Computed values

Compound	Space group	System	Functional	Remark	Result	expt.
MoO3-II	P2_1/m	hydrogen interstitial, in equilibrium with the phases into which the crystal would decompose	r2SCAN+rVV10 with HSE06 band edges	further charges may be stable	defect formation energy of the +1 charge state for E_F at the valence band edge -1.65 eV; defect formation energy of the 0 charge state for E_F at the valence band edge 0.65 eV	-
Ge2SiS6	Ibam	conduction-band electrons	r2SCAN with spin–orbit coupling	-	Seebeck coefficient α for a doping density of 1e+18/cm³ at 300 K -577 uV/K; Seebeck coefficient α for a doping density of 1e+19/cm³ at 300 K -380 uV/K; Seebeck coefficient α for a doping density of 1e+20/cm³ at 300 K -192 uV/K; Seebeck coefficient α for a doping density of 1e+21/cm³ at 300 K -44 uV/K	-
Rb2K2ZnP2	R-3m	-	r2SCAN+rVV10	-	P 3p electron count per atom (filled states) 4.7; centre of gravity of the occupied P 3p states with respect to the top of the valence band -0.90 eV	-
TlMgPuO6	P4_2nm	-	r²SCAN	-	effective mass of conduction electrons within the a–b plane 1.4 m₀; electron effective mass along the c axis 3.2 m₀	-
La6YTe8	Fm-3m	-	r2SCAN+rVV10	-	mean net atomic charge of La from Bader analysis 1.55 e; mean net atomic charge of Y from Bader analysis 1.78 e; mean net atomic charge of Te from Bader analysis -1.39 e	-
Ga2GeO5	P2_1/c	-	r2SCAN+rVV10	-	average volume per atom 12 Å^3/atom	-
HgIn2F2	I4/mmm	-	r²SCAN	-	F 2p electron count per atom (filled states) 5.5; fluorine 2p band centre (filled states only, Fermi level at zero) -6.44 eV	-
BaSn2	P-3m1	free holes	r2SCAN with spin–orbit coupling	The undoped crystal's own electrons and holes change the coefficient by 10 μV/K or more up to 10¹⁹ per cm³ at 300 K, up to 10²⁰ at 600 K and up to 10²⁰ at 900 K, and the second set's often at heavier doping and lower temperature too. Those values, of which some even have their sign reversed, hang on the overlap, and on giving electrons and holes the same relaxation time. r2SCAN can close a real gap. HSE06 gives these bands no gap	Seebeck coefficient α for a doping density of 1e+18/cm³ at 300 K 63 uV/K; Seebeck coefficient α for a doping density of 1e+19/cm³ at 300 K 86 uV/K; Seebeck coefficient α for a doping density of 1e+20/cm³ at 300 K 54 uV/K	-
Fm-3m SnTe(111)/Fd-3m Si(111) heterostructure, coincidence cell 3	-	-	r2SCAN+rVV10 with HSE06 band edges	-	valence band step from Si to SnTe 0.750 eV; conduction band step from Si to SnTe -0.111 eV	the interface of Si with SnTe: valence band offset = 0.1 eV (SnTe's edge is the higher, film, 80 to 180 K, p-Si substrate, thin Te layer at interface, I-V activation energy)
SbSiSe3	R-3	at 300 K	r2SCAN+rVV10	-	a-axis lattice thermal conductivity 2.3 W/m·K; κ_L along b 2.3 W/m·K; c-axis phonon thermal conductivity k_ph 0.71 W/m·K	-
Hf3AlN	Cmcm	neutral vacancy on the aluminum sublattice, Al-rich	r²SCAN	-	formation energy without structural relaxation 3.21 eV	-
Ba7In2SbN2	Cmmm	-	r2SCAN+rVV10	-	crystal density 5.56 g/cm³	-
α-CaAlF5	C2/c	-	r²SCAN	-	average volume per atom 13 Å^3/atom	volume = 13.09 Å³/atom (diffraction)
Y6AgGa2	Immm	-	r²SCAN	-	second-order elastic constant C44 29.6 GPa; second-order elastic constant C55 39.6 GPa; second-order elastic constant C66 47.6 GPa	-
SrAs3	C2/m	-	r2SCAN+rVV10 shifted to the HSE06 gap	-	computed onset–gap separation (E_onset − E_gap) 0.63 eV; threshold energy for direct absorption of 10 per micrometer 1.69 eV; direct-transition absorption coefficient α(589 nm) 20 per μm; ideal solar cell efficiency for a 0.5 μm thick absorber with direct absorption only 7.2 %	-
Sr3Bi2	R-3	-	HSE06 with spin–orbit coupling	-	Seebeck coefficient S of the undoped material at 300 K 118 uV/K; Seebeck coefficient S of the undoped material at 600 K 74 uV/K; Seebeck coefficient S of the undoped material at 900 K 84 uV/K	-
Rb2TbYO4	P-3m1	vacancy on the yttrium sublattice	r2SCAN with HSE06 band edges	-	0–0 transition energy for electron capture starting from charge state -2 2.85 eV; relaxation energy for electron capture in charge state -2 0.85 eV; average phonon energy for electron capture in charge state -2 41 meV; lower bound on the electron–phonon coupling strength (Huang–Rhys S) for electron capture at defect charge -2 20.8; classical electron capture barrier ΔE_b (initial charge -2) 1.17 eV; emission peak energy for radiative electron capture in charge state -2 2.00 eV	-
Hf6VSb2	P-62m	-	r²SCAN	-	V magnetic moment 0.72 Bohr magnetons	-
MgCN2	R-3m	-2.4% uniaxial strain along [11-20]	GGA-PBEsol	-	average volume per atom 11 Å^3/atom	-
TiV2Tc2	I4/mmm	(114)-oriented surface	r²SCAN	-	specific surface energy 3.2 J/m^2	-
Cs3CeAc2O6	C2/m	-	r2SCAN+U	-	E(VB) − E(VB−1) in the spin channel of the valence-band maximum 2.56 eV; absolute VBM↑–VBM↓ separation 2.56 eV	-
Ba2GeAs2	P2_1/c	oxygen at the arsenic position, site 4e at 0.24 0.6 0.66	r2SCAN+rVV10 with HSE06 band edges	-	ZPL (h⁺ capture at q = 0) 0.57 eV; reorganization energy for hole capture by the q = 0 defect 0.24 eV; average phonon energy ⟨ħω⟩ for hole trapping at a defect of charge 0 19 meV; lower bound on the Huang–Rhys factor S for hole capture in charge state 0 12.1; classical hole capture barrier from the configuration coordinate diagram (initial charge 0) 0.12 eV; photoluminescence peak energy for radiative recombination of a valence-band hole with the defect in charge state 0 0.33 eV	-
NaOsF6	R-3	-	HSE	-	average volume per atom 14 Å^3/atom	-
Sr4AlSi3	Pmm2	-	r²SCAN	metallic, and in good metals electrons carry most of the heat	ratio of bulk modulus to shear modulus 1.33; compressional wave velocity 5.07 km/s; v_t 3.11 km/s; average sound velocity 3.43 km/s; T_Debye 332 K; theoretical minimum κ_L 0.66 W/m·K	-